DFT results

TbPO4 (P21/c)
functional: r2SCAN meta-GGA
ΔHf: -3.29 eV per atom
observed: TbPO4 (I41/amd): formation enthalpy -1969 kJ/mol, or -3.401 eV/atom (powder, 298.15 K, oxide-melt solution calorimetry)

GeSn (Sn fraction 0.256) (Fd-3m), randomly substituted solid solution
functional: r2SCAN meta-GGA
ΔHf: 0.05 eV per atom

ordered In0.5Al0.5Te (Cm)
functional: LAK
remark: doubtful: it includes the strain energy of another functional's geometry
ΔHf: -0.42 eV per atom

CaAl2Si2O7(OH)2·H2O (Pna21)
functional: r2SCAN meta-GGA
ΔHf: -2.57 eV per atom
observed: CaAl2Si2O7(OH)2(H2O) (lawsonite, Cmcm): formation enthalpy -4869.1 kJ/mol (298 K)

Ga3CuO6 (R-3)
functional: r2SCAN meta-GGA
ΔHf: -1.69 eV per atom

SrSnF6 (Fm-3m)
functional: r2SCAN meta-GGA
ΔHf: -3.32 eV per atom

SnO (Pbcm)
functional: r2SCAN+rVV10
ΔHf: -1.38 eV per atom
observed: SnO (P4/nmm): formation enthalpy -285.8 kJ/mol (298 K, Barin thermochemical tables)

Cs3Cu2I5 (Pnma)
functional: BLYP
remark: it relaxed far from the starting structure
ΔHf: -1.08 eV per atom

ZnMgAsI (R-3m)
functional: rVV10
ΔHf: -0.69 eV per atom

AlAu6La2 (P-3m1)
functional: GGA-PBEsol
ΔHf: -0.67 eV per atom

TiNiYS5 (C2/m)
functional: r2SCAN+rVV10
ΔHf: -1.40 eV per atom

RuBiO5 (P1)
functional: r2SCAN+rVV10
ΔHf: -0.91 eV per atom